{"formula": "CaY2MgAl2Hf2O12", "sg": "I-42d", "xc": "an estimate of Ce³⁺'s light (r²SCAN+U ΔSCF and a learned potential's force constants, scaled to measurement)", "est. Ce(III) 5d-to-4f transition energy in emission [eV]": 2.93}